* LaTaSi2N4S [#188]: DFT-r2SCAN calculated E_gap 0.0 eV
* C12H18N2O4 [#4]: DFT-HSE06 calculated E_gap 5.5 eV
* W3VC4 [#35]: DFT-PBEsol calculated E_gap 0.0 eV
* WSeS [P-3m1]: DFT-HSE06 calculated E_gap 1.2 eV [measured: WSeS (P3m1): optical gap 1.89 eV (film, 1 layer, 4 K, reflectance contrast and photoluminescence)]